## zinc-blende GaAs (space group F-43m), Zn on Ga's site next to a vacancy of As
hybrid DFT (HSE06) results
metastable (+2/+1) level relative to the valence band maximum: 0.51 eV
metastable (+2/+1) level's depth below the conduction band minimum: 0.84 eV
metastable (+1/0) level relative to the valence band maximum: 0.10 eV
metastable (+1/0) level's depth below the conduction band minimum: 1.25 eV
metastable (0/-1) level relative to the valence band maximum: 1.13 eV
metastable (0/-1) level's depth below the conduction band minimum: 0.21 eV

## MgCr4Se8 (space group #216)
DFT (r2SCAN) results
logarithmic volume derivative of the magnetic moment: 0.62
inverse volume compressibility: 51.5 GPa

## BaNpCl6 (space group #148)
r2SCAN+rVV10 results
conduction-band effective mass parallel to the ab plane: 34 mₑ
m_e*[001]: 26 mₑ

## Mn4AuGeN2 (space group P-6m2)
DFT (r2SCAN) results
partial DOS of Mn 3d states at E_F per eV and Mn atom: 0.35
partial DOS of Au 5d states at E_F per eV and Au atom: 0.081
partial DOS of Ge 4s states at E_F per eV and Ge atom: 0.028
partial DOS of Ge 4p states at E_F per eV and Ge atom: 0.17
partial DOS of N 2p states at E_F per eV and N atom: 0.20

## Ba2Cu2CoO2Se2 (space group #139)
DFT (PBEsol) results
calculated band gap: 0.0 eV

## HfPtNiIn (space group #216)
hybrid DFT (HSE06) results
density of electronic states g(E) within roughly 0.2 eV on either side of the Fermi level: 0.471 states/eV per atom
Fermi velocity averaged over the Fermi surface: 5.501 10⁵ m/s

## Pd2CuAu2 (space group #12)
DFT (r2SCAN) results
unscreened plasma frequency: 5.17 eV
v_F,rms: 6.84 ×10⁵ m/s
ρ_0λ product: 13.6 ×10⁻¹⁶ Ω m²
smallest principal plasma frequency: 4.85 eV
largest intraband plasma frequency: 5.37 eV
electrical resistivity times electron mean free path (ρ·λ) for transport along the best axis: 13.2 ×10⁻¹⁶ Ω m²

## orthorhombic BaSi2O5 (100) on top of rhombohedral Al2O3 (01-12)
r2SCAN+rVV10 results
work of interfacial separation: 0.859 J/m2
shortest interfacial contact distance: 1.88 Å
interface dipole barrier: -3.21 eV

## Sr3C3Te (space group P-6m2)
DFT (r2SCAN) results
high-frequency relative permittivity: 5.40
lattice contribution to the permittivity ε_latt: 10.1
refractive index n: 2.32
birefringence Δn: 0.396
reflectance in the transparent region below the gap: 0.159
electronic dipole polarizability: 24.1 Å³ per formula unit

## Au5Ge (space group #12)
RPA@r2SCAN results
remark: doubtful: it includes the strain energy of another functional's geometry
ΔH_f: 0.1 eV atom⁻¹

## Sc8CuIn3 (space group #186)
DFT (r2SCAN) results
logarithmic volume derivative of the magnetic moment: 0.03
inverse volume compressibility: 71.6 GPa

## Sr6Au5Sn (space group #71)
DFT (r2SCAN) results
partial DOS of Sr 4d states at E_F per eV and Sr atom: 0.62
partial DOS of Au 5d states at E_F per eV and Au atom: 0.048
partial DOS of Sn 5s states at E_F per eV and Sn atom: 0.024
partial DOS of Sn 5p states at E_F per eV and Sn atom: 0.64

## C5HF4N (space group Pnma)
r2SCAN+rVV10 results
density of states effective mass for electrons: 3.0 mₑ
effective density of states in the conduction band at 300 K: 1.3e+20 cm⁻³
energy of the next conduction band above the lowest one: 0.00 eV
hole mass: 20 mₑ
hole density-of-states effective mass: 15 mₑ
300 K effective density of valence-band states N_V: 1.4e+21 cm⁻³

## Hf5Al11 (space group #99)
DFT (r2SCAN) results
colour parameter L*: 80
a* value: 2
b*: 0.00
C*_ab: 2

## CuV6O15 (space group #1)
r2SCAN+U results
elastic constant C44: 41.6 GPa
elastic constant C55: 40.7 GPa
elastic constant C66: 45.5 GPa
elastic constant C14: -18.3 GPa

## W3Se2Te4 (space group #187), +2% equibiaxial strain in (0001)
LDA+SOC results
calculated band gap: 0.0 eV

## RbKNaAs (space group F-43m)
hybrid DFT (HSE06) results
calculated band gap: 1.1 eV

## Zr3RuN (space group Cmcm)
DFT (r2SCAN) results
unscreened Drude plasma energy: 2.67 eV
minimum unscreened ħω_p over polarizations: 1.73 eV
position of the lowest plasmon resonance: 13.97 eV
solar absorptivity of the opaque material: 44 %
visible light transmittance of a 10 nm film: 25 %
spectral width of the indefinite-permittivity range: 0.00 eV

## MgAg8Au2 (space group C2/m)
DFT (r2SCAN) results
average net Bader charge per Mg atom: 1.58 e
average net Bader charge per Ag atom: -0.12 e
average net Bader charge per Au atom: -0.32 e

## TaNb3As4 (space group C2)
DFT (PBEsol) results
volume: 17 Å³/atom

## AgTiS2 (space group #194)
DFT (r2SCAN) results
reflectivity at 450 nm: 24 %
reflectivity at 550 nm: 28 %
reflectivity at 633 nm: 32 %
reflectivity at 650 nm: 32 %

## (310) CaSO4 surface (space group #141)
DFT (r2SCAN) results
surface energy γ: 0.5 J/m2

## Ba3Si (space group Pnma)
r2SCAN+rVV10 results
volume: 44 Å³/atom

## K4Ag2SbBi (space group #38)
DFT (r2SCAN) results
Debye temperature (elastic): 151.6 K

## KCrP2Se2S5 (space group #5)
r2SCAN+rVV10 results
density of states effective mass for electrons: 5.6 mₑ
effective density of states in the conduction band at 300 K: 3.3e+20 cm⁻³
energy separation to the next conduction band of the same spin: 0.07 eV
hole mass: 3.1 mₑ
hole density-of-states effective mass: 3.3 mₑ
300 K effective density of valence-band states N_V: 1.5e+20 cm⁻³

## cubic InP (space group #216), Sn_In–O_P complex
hybrid DFT (HSE06) results
pair binding energy for O_P^{+1} + Sn_In^{+1} ⇌ (O_P–Sn_In)^{+2} (> 0 is attractive): -0.45 eV
pair binding energy for O_P^{0} + Sn_In^{+1} + e⁻ ⇌ (O_P–Sn_In)^{0} (> 0 is attractive): 1.05 eV

## CsLiTcI6 (space group #149)
hybrid DFT (HSE06) results
calculated band gap: 2.0 eV

## C (space group #227), H_i–Be_C complex
DFT (r2SCAN) results
(0/-1) level relative to the valence band maximum: 0.45 eV

## LiN3 (space group #12)
r2SCAN + spin-orbit coupling results
valence-band spin splitting: 0.00 meV
α (VB spin splitting): 0.00 eV Å
spin-orbit-induced spin splitting in the conduction band: 0.00 meV
conduction band spin splitting parameter α_c: 0.00 eV Å

## AuCu (space group #221)
DFT (r2SCAN) results
volume: 14 Å³/atom
measured: AuCu (P4/mmm): volume = 14.39 Å³/atom (diffraction)

## V5Cr (space group #65)
DFT (r2SCAN) results
net magnetization: 0.2 μ_B/atom

## FePd4Au5 (space group C2/m)
DFT (r2SCAN) results
iron site moment: 3.49 μ_B